Calculated properties

According to r2SCAN, ScNb2Pt6Ni3 [C2/m] has a computed band gap of 0.00 eV.

At the PBEsol level, Mg2CoSn [P63/mmc] ([11-20] axis strained uniaxially by +1%) shows a computed band gap of 0.00 eV.

According to HSE06, Y2GeSi2 [Immm] has a computed band gap of 0.00 eV.

At the HSE06 level, Ni3GeS4 [C2] shows a computed band gap of 1.01 eV.

According to r2SCAN, Pd6Sb2Se [P-62m] has a computed band gap of 0.00 eV.

According to HSE06, CaVTeO6 [P-31c] has a computed band gap of 2.89 eV.

According to HSE06, Sb2GeTe4 [C2/m] has a computed band gap of 0.00 eV.

At the HSE06 level, K4Cr3Cl10 [I4/mmm] shows a computed band gap of 0.00 eV.

At the HSE06 level, K3Sc3USe8 [R-3m] shows a computed band gap of 2.08 eV.

At the HSE06 level, FeRu3O6 [Cmmm] shows a computed band gap of 0.00 eV.

According to HSE06, NaBa2IO6 [Fm-3m] has a computed band gap of 4.48 eV.

Measurements on HgIn2Te4 (I-4) find a band gap of 0.86 eV. At the G0W0 from r²SCAN level, defect chalcopyrite HgIn2Te4 [I-4] (on the r2SCAN+rVV10 structure) shows a computed band gap of 1.45 eV.

According to r2SCAN, CaB12C2 [Imma] has a computed band gap of 1.63 eV.

Measurements on Cs2SnP2Se6 (P21/c) find a band gap of 2.06 eV (monoclinic). At the DD-RSH-CAM with r²SCAN's spin-orbit coupling level, Cs2SnP2Se6 [P21/c] (r2SCAN+rVV10 optimized structure) shows a computed band gap of 3.26 eV.

According to r2SCAN, AuRhS2 [P2/c] has a computed band gap of 0.42 eV.

At the PBEsol+D3(BJ) level, SiCN2 [Pmn21] (+3% biaxial strain in the (001) plane) shows a computed band gap of 1.66 eV.

As measured, bulk YB2 (P6/mmm) has a band gap of 0 eV (metallic, no gap). At the PBEsol level, AlB2-type YB2 (10-11) [P6/mmm] (20.5 Å thin film) shows a computed band gap of 0.00 eV.

According to HSE06, MgCdGe2N4 [Pc] has a computed band gap of 3.01 eV.

At the HSE06 level, Sc3Ga2Al2N7 [R3m] (+2.4% uniaxial strain along [11-20], other dimensions held) shows a computed band gap of 1.77 eV.

According to PBEsol, SrAuAs [P-6m2] (+1.2% biaxial strain in the (0001) plane) has a computed band gap of 0.00 eV.

According to r²SCAN+rVV10, Sr3Ce2ThP6 [C2/m] has a computed band gap of 0.83 eV.

At the HSE06 level, YAgP2Se6 [P-31c] shows a computed band gap of 2.41 eV.

According to HISS, KZnP (11-20) [P63/mmc] (8.1 Å thin film) has a computed band gap of 2.31 eV.

At the HSE06 level, DyScSe3 [Pnma] (remark: 4f levels left out) shows a computed band gap of 2.11 eV.

According to HSE06, AgCuSb2Se4 [C2] has a computed band gap of 0.31 eV.

At the HSE06 level, Ca3MoO6 [P21/c] shows a computed band gap of 3.80 eV.

According to B3LYP, K2Mn(SO4)2·2H2O [P-1] (structure from r2SCAN with a Hubbard U correction) has a computed band gap of 5.96 eV.

According to HSE06, SrCa7Mn8O23 [Pm] has a computed band gap of 0.00 eV.

According to HSE12s, Au2AgSn [P4/mmm] has a computed band gap of 0.00 eV.

According to HSE06, Ga4Al3As3Sb4 [R3m] has a computed band gap of 0.23 eV.

According to HSE06, Mg4Au3Sb [I4/mmm] has a computed band gap of 0.00 eV.

According to HSE06, Rb4KBr5 [Immm] has a computed band gap of 5.54 eV.